{"formula": "Zn2Be3S5", "sg": "No. 160", "xc": "PET-OMat-S (machine-learned potential)", "minimum optical phonon frequency ω_min at the Γ point (imaginary modes negative) [cm^-1]": 59.23}
{"formula": "bismuth oxyselenide", "sg": "No. 71", "xc": "r²SCAN", "minimum optical phonon frequency ω_min at the Γ point (imaginary modes negative) [cm^-1]": -65.50, "average high-frequency dielectric constant": 8.925, "n∞ (orientational average)": 2.987, "experiment": "Bi2O2Se (I4/mmm): electronic permittivity 13.3 (single crystal, in the basal plane, infrared reflectivity fit)"}
{"formula": "Ga4CuAu", "sg": "No. 123", "xc": "PET-OMat-S (machine-learned potential)", "minimum optical phonon frequency ω_min at the Γ point (imaginary modes negative) [cm^-1]": 66.49}
{"formula": "WC-type niobium nitride", "sg": "No. 187", "case": "+1.2% shear strain between [11-20] and [0001]", "xc": "SOGGA", "minimum optical phonon frequency ω_min at the Γ point (imaginary modes negative) [cm^-1]": 525.3}